Formula, Space group, System, Theory, Remark, Result, experimental value
B1 gallium antimonide, -, -, r2SCAN+rVV10, doubtful: it includes the strain energy of another functional's geometry, E_f 0.05 eV/atom, GaSb (F-43m): formation enthalpy -41.9 kJ/mol
monoclinic SnGeS4, Pc, -, r2SCAN+D3(BJ)-ATM, -, mean electronic dielectric constant ε_∞ 5.530; orientationally averaged refractive index in the long-wavelength limit 2.352, -
rhombohedral TlBaSeBr, R-3m, -, r2SCAN+rVV10, -, m* of holes parallel to the (001) plane 2.7 m₀; effective mass of holes in the c direction 7.5 m₀, -
Y2Ni2O7, Fd-3m, -, r2SCAN+U, -, calculated energy band gap 0.87 eV, -
rhombohedral LuH2Br, R-3m, "isolated sheet, 2-layer", rVV10, -, cleavage energy E_cl 0.33 J m⁻², -
CaCr2O6, C2/m, "Sc substituting for Ca, 1 in 4", mTASK, -, total magnetization of the cell 9 μ_B; maximum site-projected spin moment 1.616 μ_B, -
tetragonal K2NaTcO4, I-4, -, DFT (r2SCAN), -, sodium electric field gradient (V_zz) 0.71 ×10²¹ V/m²; quadrupole asymmetry parameter for sodium 0.00; Na quadrupolar coupling constant C_Q (absolute value) 1.78 MHz; highest nuclear quadrupole resonance frequency of sodium 0.889 MHz; technetium electric field gradient (V_zz) 3.88 ×10²¹ V/m²; quadrupole asymmetry parameter for technetium 0.00, -
tetragonal Ta6MoPd, I4/mmm, -, DFT (r2SCAN), -, ε_2 at 0.5 eV excluding the intraband (Drude) term 99; ε_2 at 0.75 eV excluding the intraband (Drude) term 67; ε_2 at 1 eV excluding the intraband (Drude) term 56; ε_2 at 1.25 eV excluding the intraband (Drude) term 46; ε_2 at 1.5 eV excluding the intraband (Drude) term 36; ε_2 at 2 eV excluding the intraband (Drude) term 26, -